Formula  Symmetry  Method  Result  lab value
triclinic C22H24O8  #2  r²SCAN+rVV10  electron mass (at 3° from b) 2.4 m_e; electron mass (at 15° from the normal to the bc plane) 13 m_e; electron mass (at 9° from the normal to the ab plane) 25 m_e  -
monoclinic Ag3F6Mn  #14  r²SCAN+U  electron mass (at 7° from c) 2.6 m_e; electron mass (along b) 4.8 m_e; electron mass (at 7° from the normal to the bc plane) 26 m_e  -
antiferrodistortive O3SrTi  -  r²SCAN  electron mass (in the ab plane) 0.75 m_e; electron mass (along c) 0.63 m_e  electron mass = 1.5 m_e (single crystal, quantum oscillations)
monoclinic As4Cu3K2O12  #12  r²SCAN  electron mass (along b) 2.8 m_e; electron mass (at 3° from a) 14 m_e  -
monoclinic INiO6Sr  #5  r²SCAN  electron mass (at 19° from the normal to the bc plane) 2.2 m_e; electron mass (along b) 4.5 m_e; electron mass (at 19° from c) 8.9 m_e  -
MnP3O9  P-1  r²SCAN+U  electron mass (at 8° from c) 5.1 m_e; electron mass (at 8° from the normal to the bc plane) 37 m_e  -
C15H12AgN3O3S  P-1  r²SCAN+rVV10  electron mass (at 13° from [111]) 5.5 m_e; electron mass (at 4° from [10−1]) 6.8 m_e; electron mass (at 12° from b) 18 m_e  -
monoclinic BaCaF7W  #14  r²SCAN+U  electron mass (at 15° from a) 0.54 m_e; electron mass (along b) 0.56 m_e; electron mass (at 15° from the normal to the ab plane) 0.59 m_e  -
monoclinic AtBr5Tl6  #12  r²SCAN+rVV10  electron mass (at 3° from [10−1]) 0.34 m_e; electron mass (across that direction) 0.31 m_e  -
orthorhombic AlLiMnO4  #74  r²SCAN+U  electron mass (along b) 1.0 m_e; electron mass (along a) 1.6 m_e; electron mass (along c) 5.0 m_e  -
monoclinic CH7CuN9  #15  r²SCAN+rVV10  electron mass (at 9° from a) 18 m_e; electron mass (along b) 26 m_e  -
monoclinic BaGeS4Si  #11  r²SCAN+rVV10  electron mass (along b) 0.48 m_e; electron mass (at 32° from the normal to the ab plane) 1.5 m_e; electron mass (at 32° from a) 2.5 m_e  -
monoclinic As6PuSr3Th2  #12  r²SCAN+rVV10  electron mass (along b) 6.5 m_e; electron mass (at 3° from [101]) 8.9 m_e; electron mass (at 3° from [10−1]) 14 m_e  -
trigonal Cl6CsTlU  #163  r²SCAN+U  electron mass (in the ab plane) 37 m_e; electron mass (along c) 17 m_e  -
monoclinic CaClO2Y  #12  r²SCAN  electron mass (at 9° from [10−1]) 0.42 m_e; electron mass (along b) 0.48 m_e; electron mass (at 21° from the normal to the ab plane) 0.52 m_e  -
tetragonal Bi2BrO4Tl  #123  r²SCAN  electron mass (in the ab plane) 0.26 m_e; electron mass (along c) 0.53 m_e  -
monoclinic C14H12N2O6Zn  #15  r²SCAN+rVV10  electron mass (along b) 4.5 m_e  -
monoclinic AgF7Hg3  #12  r²SCAN  electron mass (along b) 0.35 m_e; electron mass (at 17° from the normal to the bc plane) 0.38 m_e; electron mass (at 17° from c) 0.42 m_e  -
orthorhombic F5Na2Sc  #63  r²SCAN  electron mass (along a) 1.9 m_e  -
monoclinic S2Sb2Se  #12  r²SCAN+rVV10  electron mass (along b) 0.28 m_e; electron mass (at 6° from a) 0.33 m_e; electron mass (at 6° from the normal to the ab plane) 0.69 m_e  -
orthorhombic NbRb3Se2Te2  #42  r²SCAN+rVV10  electron mass (along b) 0.72 m_e; electron mass (along a) 1.3 m_e; electron mass (along c) 1.7 m_e  -
Li2PbThCl8  P-1  r²SCAN+rVV10  electron mass (along c) 1.4 m_e; electron mass (at 18° from [110]) 18 m_e; electron mass (at 21° from [1−10]) 29 m_e  -
monoclinic AsCaHO4  #13  r²SCAN  electron mass (at 24° from a) 0.46 m_e; electron mass (along b) 0.48 m_e; electron mass (at 17° from [101]) 0.53 m_e  -
monoclinic CoInLa2O6  #14  r²SCAN+U  electron mass (along b) 1.3 m_e; electron mass (at 3° from the normal to the ab plane) 1.3 m_e; electron mass (at 3° from a) 1.5 m_e  -